Within DFT-PBE, NaH in Fm-3m is found to have a volume per atom of 14.1 A^3/atom. In experiments on it, the volume is 14.53 Å³/atom (diffraction).
AlB3N4 in P63mc, #186 was studied in DFT-PBEsol, where its volume per atom equals 7.0 A^3/atom.
Within optB88-vdW, cubic BAs in F-43m (+1.6% biaxial strain in the (111) plane) is found to have a hole effective mass (harmonic mean over directions) of 0.236 m₀, an E(ε) − E(0) of 7.312 meV per atom and an avg. in-plane stress (+ = tension) of 5.069 GPa.
Within r2SCAN+rVV10, Hg3S2F2 in I213 is found to have an enthalpy of formation of -0.92 eV per atom.
RbPoF5 in I4mm, #107 was studied in DFT-HSE06, where its calculated Eg equals 6.53 eV.
Li2HgO2 in Pmm2, #25 was studied in DFT-r2SCAN, where its density ρ equals 6.15 g/cm^3 and its cohesive energy Ec equals 3.28 eV per atom.
Ti3Mo2Si3C in P4/mmm was studied in DFT-r2SCAN, where its net spin moment equals 0.00 μB/atom.
Within DFT-PBEsol, magnesium antimonide in P-3m1, #164 (under an applied pressure of 4 GPa) (remark: without LO-TO splitting) is found to have a top zone-centre optical mode of 265 1/cm.
Within DFT-PBE, Cs3RbBr4 in Pm-3m is found to have an enthalpy of formation of -1.86 eV per atom.
Within r2SCAN+rVV10, Tl2SeO3 in P321 is found to have a calculated Eg of 2.59 eV.
TiSiC2 in P3m1, #156 (uniaxial strain ∥ [11-20]: +0.75%) was studied in MS2 (remark: doubtful: the k-points may have missed a band edge, or a crossing of bands), where its electron band mass equals 0.31 m₀.
Within an optimally tuned hybrid (PBE-based, with a spin-orbit correction), SrIF in P63/mmc is found to have an excess of the minimum direct energy gap over Eg as predicted by the optimally tuned hybrid of 0.00 eV.
CaGa2Te4 in P-42m, #111 was studied in DFT-HSE06, where its calculated smallest direct band-gap energy Eg,dir equals 1.46 eV.
Within DFT-PBEsol, the (110) surface plane of TiReFeCo in P4mm, #99 (slab thickness = 8.3 Å) (remark: doubtful: it includes the strain energy of another functional's geometry) is found to have an E_surf of 2.54 J m⁻².
CsRbNi2F6 in Fm-3m, #225 was studied in r2SCAN+U, where its maximum local moment m_max equals 1.76 μB, its net magnetization equals 0.00 T and its FM stabilisation energy against the most favourable competing order equals -56 meV per magnetic atom.
Within r2SCAN+U, Na5Fe3O8 in P-1 is found to have an enthalpy of formation of -1.64 eV per atom.